Compound; Symmetry; Functional; Remark; Formation energy from the elements [eV/atom]; experiment
La₂Ni₄Sn₃Sb; P4̄m2, no. 115; r2SCAN; -; -0.59; -
SrNiC; Cm; r2SCAN; -; -0.07; -
fluorite-type copper dialuminide; -; r2SCAN; -; -0.21; CuAl2 (θ, I4/mcm): formation enthalpy = -40.2 kJ/mol
La₈Au₂Zn; C2/m, no. 12; r2SCAN; -; -0.40; -
ZrGa2; P6/mmm; AM05; -; -0.56; -
SnGe₂STe₂; P3̄m1, no. 164; HSE06; doubtful: it includes the strain energy of another functional's geometry; -0.08; -
RhPt₂Cu₈; C2/m, no. 12; r2SCAN; -; -0.07; -
Ti₄Co₅Al; P4/mmm, no. 123; r2SCAN; -; -0.44; -
CrRu2; Cm; r2SCAN; -; 0.08; -
NaCuPdF₆; P4₂nm, no. 102; r2SCAN; -; -1.95; -
Fe11TiO16; Pnnm; r²SCAN+U; -; -1.80; -
SnCaF₄; P4/mmm, no. 123; PET-MAD-S 1.6+D3(BJ) (machine-learned potential); -; -3.32; -
BaAsS₃; Pna2₁, no. 33; r²SCAN+rVV10; -; -1.08; -
KNaCd₃O₄; Cm, no. 8; r2SCAN; -; -1.28; -
TaMn₁₂; Fmm2, no. 42; r2SCAN; -; 0.12; -
Cs₂InAsTe; C2/m, no. 12; r²SCAN+rVV10; -; -0.84; -
Ho₃Pd₄Ge₄; Immm, no. 71; r2SCAN; -; -0.96; -
V₄FeRu₅; P4/mmm, no. 123; r2SCAN; -; -0.28; -
Ag₂AuSn₂; P1̄, no. 2; r2SCAN; -; 0.02; -
BaLaYSiO3N2; Fmmm; r2SCAN; -; -2.61; -
Ti2CS; P63/mmc; r2SCAN; -; -1.43; -
GaSc₄N₅; I4̄, no. 82; HSE06; -; -1.47; -
Y₂Mg₂Zn₁₅; R3̄m, no. 166; r2SCAN; -; -0.27; -
Mo₆Fe₃PtN₂; P2₁, no. 4; r2SCAN; -; -0.23; -
Heusler Ni2TiGa; Fm-3m; optB86b-vdW; -; -0.56; formation enthalpy = -170 kJ/mol (298 K, direct reaction calorimetry)
RaLaZnAmO₅; Fmmm, no. 69; r2SCAN; -; -2.86; -
Hf₂MnCo₃; R3̄m, no. 166; r2SCAN; -; -0.29; -
Li₆AsSb; P6̄m2, no. 187; PBEsol; -; -0.66; -
HfZrBiSb; P6̄m2, no. 187; r²SCAN+rVV10; -; -0.51; -
TiNb₃In; C2/m, no. 12; r2SCAN; -; -0.03; -
CaMg₄Pd₂; P4₂/mnm, no. 136; r2SCAN; -; -0.47; -
Ge7Si5; Pm; PET-MAD-S 1.6 (machine-learned potential); -; 0.00; -